DFT results

Experiment gives BaZrF6 (Cmme) a = 7.681, b = 11.357, c = 5.511 Å (293 K, diffraction, on the paper's own axes).
Task: estimate the HSE06 hybrid DFT result for β-barium hexafluorozirconate.
Answer: cell parameter a 7.670 Å, b-axis length 11.38 Å, lattice parameter c 5.552 Å, ρ_calc 4.694 g/cc, average nearest-neighbor distance 2.155 Å and shortest Zr–neighbor distance in the first coordination shell 2.029 Å

In the lab, NbRh3 (Pm-3m) shows a = 3.857 Å (diffraction).
Q: What does r2SCAN+D3 give for NbRh3 in Pm-3m?
A: The cell parameter a is 3.849 Å.

Q: What does HSE06 hybrid DFT give for CaFeOS in P2_1 (+1.2% biaxial strain in the (100) plane)?
A: The cell parameter a is 3.744 Å, the b-axis length is 5.834 Å, the lattice parameter c is 6.921 Å, the ρ_calc is 3.293 g/cc, the average nearest-neighbor distance is 2.151 Å and the shortest Ca–neighbor distance in the first coordination shell is 2.311 Å.

Task: estimate the r2SCAN+D3 result for BST50 in Fm-3m.
Answer: cell parameter a 7.880 Å

Task: estimate the GGA-PBEsol result for C2SiTi in R3m (at 6 GPa).
Answer: cell parameter a 3.138 Å, lattice parameter c 15.84 Å, ρ_calc 3.688 g/cc, average nearest-neighbor distance 1.909 Å, shortest Si–neighbor distance in the first coordination shell 1.882 Å and maximum first-shell Si–neighbour separation r_max 1.899 Å

Q: What does HSE06 hybrid DFT give for Hg2MgSe5Zn2 in I-4m2?
A: The cell parameter a is 4.192 Å, the lattice parameter c is 29.81 Å, the ρ_calc is 6.030 g/cc and the average nearest-neighbor distance is 2.547 Å.

Task: estimate the r2SCAN+rVV10 result for NbMo3SSe7 in P3m1.
Answer: cell parameter a 3.327 Å and lattice parameter c 25.91 Å

Q: What does r2SCAN meta-GGA give for Au5In2Pd in Pbam?
A: The cell parameter a is 6.010 Å, the b-axis length is 11.63 Å and the lattice parameter c is 4.112 Å.

Task: estimate the r2SCAN meta-GGA result for CoCu5 in P2/m.
Answer: cell parameter a 3.619 Å, b-axis length 3.596 Å, lattice parameter c 5.608 Å, ρ_calc 9.060 g/cc, average nearest-neighbor distance 2.521 Å and mean Co–neighbor distance (12 nearest neighbors) 2.535 Å

Experimentally, unstrained ZrSiO4 (zircon, I41/amd) has a = 6.59, c = 5.99 Å and a density of 4670 kg/m³.
Q: What does r2SCAN meta-GGA give for zirconium silicate in I4_1/amd (+1.5% biaxial strain in the (110) plane)?
A: The cell parameter a is 6.616 Å, the lattice parameter c is 6.078 Å, the ρ_calc is 4.579 g/cc, the average nearest-neighbor distance is 1.715 Å, the shortest O–neighbor distance in the first coordination shell is 1.631 Å and the maximum first-shell O–neighbour separation r_max is 1.631 Å.

In the lab, Bi2CaMn2 (P-3m1) shows a = 4.629, c = 7.628 Å (trigonal La2O3-type, single crystal, 296 K, single-crystal XRD).
Q: What does GGA-PBEsol give for Bi2CaMn2 in P-3m1 (remark: not the ground state; doubtful)?
A: The cell parameter a is 4.429 Å, the lattice parameter c is 7.788 Å and the average nearest-neighbor distance is 2.865 Å.

Task: estimate the r2SCAN meta-GGA result for Ga-site Hg in AgAl5Ga in P4/mmm (1 in 4).
Answer: cell parameter a 3.957 Å, lattice parameter c 7.914 Å, mean distance between the dopant and its 12 nearest neighbours 2.894 Å and ΔV/V (per-atom volumes) 1.486 %